Q: What does r2SCAN+rVV10 give for CuInZrTe3 (space group P2_1/m, monoclinic)?
A: The average volume per atom is 28 A^3/atom.

Q: What does r²SCAN give for Na2ErWO4(PO4) (space group Ibca, orthorhombic)?
A: The average volume per atom is 14 A^3/atom.

Q: What does r²SCAN give for Ba2Zn2SiGe (space group P-6m2)?
A: The average volume per atom is 27 A^3/atom.

Task: estimate the SevenNet-l3i5 (machine-learned potential) result for MnAl (space group Pm-3m, cubic).
Answer: average volume per atom 13 A^3/atom

Task: estimate the r2SCAN+rVV10 result for Y6AuTe2 (space group Pnma, orthorhombic).
Answer: average volume per atom 28 A^3/atom

Task: estimate the AM05 result for Ti4GaN2S (space group P-6m2, hexagonal).
Answer: average volume per atom 12 A^3/atom

Q: What does rev-vdW-DF2 give for Sb2S2Se (space group R-3m, rhombohedral)?
A: The average volume per atom is 26 A^3/atom.

Q: What does r²SCAN give for MnCoSi2 (space group P2_1, monoclinic)?
A: The average volume per atom is 11 A^3/atom.

Q: What does MACE-MPA-0 (machine-learned potential) give for Fe3InSn2 (space group P6/mmm, hexagonal)?
A: The average volume per atom is 18 A^3/atom.

Task: estimate the r2SCAN+rVV10 result for Hg3Cd8ReTe12 (space group P1).
Answer: average volume per atom 34 A^3/atom

Task: estimate the GGA-PBEsol result for AlSc2InN4 (space group P2/m, monoclinic).
Answer: average volume per atom 11 A^3/atom

Q: What does r²SCAN give for K3PbTi2(CN2)6 (space group R3)?
A: The average volume per atom is 15 A^3/atom.

Task: estimate the r2SCAN+D4 result for demicheleite-(Br) (BiSBr).
Answer: average volume per atom 28 A^3/atom
Experimentally, BiSBr (Pnma) has a volume of 26.00 Å³/atom (diffraction).

Q: What does optB86b-vdW give for pilsenite (Bi4Te3) (space group R-3m, rhombohedral)?
A: The average volume per atom is 35 A^3/atom.
Experimentally, it has a volume of 34.22 Å³/atom (diffraction).

Task: estimate the r²SCAN result for Li2AgAuGa4O8 (space group P2/m, monoclinic).
Answer: average volume per atom 10 A^3/atom

Q: What does r²SCAN give for La2Pd4In5 (space group Fmmm, orthorhombic)?
A: The average volume per atom is 23 A^3/atom.

Q: What does r²SCAN give for Fe3Al13 (space group R3c, rhombohedral)?
A: The average volume per atom is 14 A^3/atom.

Task: estimate the r²SCAN result for Heusler Ru2VGa.
Answer: average volume per atom 13 A^3/atom

Task: estimate the GGA-PBEsol result for Cs2MoI3Br3 (space group P-3m1, trigonal) (superlattice with a 2 + 2 repeat).
Answer: average volume per atom 37 A^3/atom

Task: estimate the GGA-PBEsol result for IrGa (space group Pnma, orthorhombic).
Answer: average volume per atom 15 A^3/atom
Measurements on IrGa (Pm-3m) find a volume of 13.55 Å³/atom (diffraction).

Q: What does GGA-PBEsol give for Sc6C2O2N (space group C2/m, monoclinic)?
A: The average volume per atom is 13 A^3/atom.

Task: estimate the vdW-DF-cx result for NbGa3 (space group I4/mmm).
Answer: average volume per atom 16 A^3/atom
Experimentally, it has a volume of 15.65 Å³/atom (293 K, diffraction).

Q: What does r²SCAN give for Y12Co5Sb (space group Immm, orthorhombic)?
A: The average volume per atom is 25 A^3/atom.

Q: What does TM give for Ca2Pt3Sb (space group R-3m, rhombohedral)?
A: The average volume per atom is 20 A^3/atom.